NaTlUBr6 (space group P-31c) / r2SCAN+U / spontaneous magnetization 0.069 T
AgMnSnSe$_{4}$ (space group No. 74) / DFT (r2SCAN) / spontaneous magnetization 0.27 T / spin polarization at the Fermi level 80 %
Zr$_{4}$CO (space group No. 10) / DFT (r2SCAN) / spontaneous magnetization 0.087 T / spin polarization at the Fermi level -12 %
Tl3Th2PuTe6 (space group C2/m) / r2SCAN+rVV10 / spontaneous magnetization 0.19 T / spin polarization at the Fermi level 77 %
NiPd$_{2}$Cu (space group No. 123) / DFT (r2SCAN) / spontaneous magnetization 0.31 T / spin polarization at the Fermi level -63 %
MoFe$_{3}$Ni$_{12}$ (space group No. 123) / DFT (r2SCAN) / spontaneous magnetization 1.09 T / spin polarization at the Fermi level -27 %
CaLa3C (space group P21/c) / DFT (r2SCAN) / spontaneous magnetization 0.067 T / spin polarization at the Fermi level 57 %
Ba$_{2}$SrCr$_{2}$O$_{8}$ (space group No. 1) / r2SCAN+U / spontaneous magnetization 0.12 T
SrU(BO$_{3}$)$_{2}$ (space group No. 148) / r2SCAN+U / spontaneous magnetization 0.17 T
Cd2NiPaO6 (space group C2/m) / r2SCAN+U / spontaneous magnetization 0.093 T
C$_{16}$H$_{30}$NiO$_{6}$ (space group No. 2) / r2SCAN+rVV10 / spontaneous magnetization 0.055 T
CrAg$_{3}$Au$_{12}$ (space group No. 123) / DFT (r2SCAN) / spontaneous magnetization 0.19 T / spin polarization at the Fermi level 0.0 %
Rb$_{2}$CePu$_{2}$S$_{6}$ (space group No. 12) / r2SCAN+rVV10 / spontaneous magnetization 0.35 T / spin polarization at the Fermi level 100 %
NiPtSbO$_{6}$ (space group No. 102) / r2SCAN+U / spontaneous magnetization 0.36 T / spin polarization at the Fermi level -82 %
Cs$_{2}$PdNp$_{3}$O$_{12}$ (space group No. 166) / r2SCAN+U / spontaneous magnetization 0.037 T
Ti2FeCo2IrAl2 (space group P-4m2) / DFT (r2SCAN) / spontaneous magnetization 0.035 T / spin polarization at the Fermi level 17 %
Tl$_{3}$Cr$_{2}$Cl$_{7}$ (space group No. 139) / r2SCAN+U+rVV10 / spontaneous magnetization 0.30 T / spin polarization at the Fermi level 100 %
CrV5(PO4)6 (space group P1) / r2SCAN+U / spontaneous magnetization 0.027 T
Zr3Fe20B6 (space group Fm-3m) / DFT (r2SCAN) / spontaneous magnetization 1.62 T / spin polarization at the Fermi level -42 %
TaNb6Ru5 (space group Cmmm) / DFT (r2SCAN) / spontaneous magnetization 0.032 T / spin polarization at the Fermi level 20 %
Li7UO6 (space group R3) / r2SCAN+U / spontaneous magnetization 0.082 T
BaGdO$_{3}$ (space group No. 74) / DFT (r2SCAN) / spontaneous magnetization 0.84 T / spin polarization at the Fermi level 100 %
skutterudite EuRu$_{4}$Sb$_{12}$ / DFT (r2SCAN) / spontaneous magnetization 0.18 T / spin polarization at the Fermi level 28 %; vs expt.: saturation moment per atom 0.4294 μB (1.8 K, magnetisation)
ordered W$_{0.75}$Mo$_{0.25}$Cr (space group No. 123) / DFT (r2SCAN) / spontaneous magnetization 0.036 T / spin polarization at the Fermi level -28 %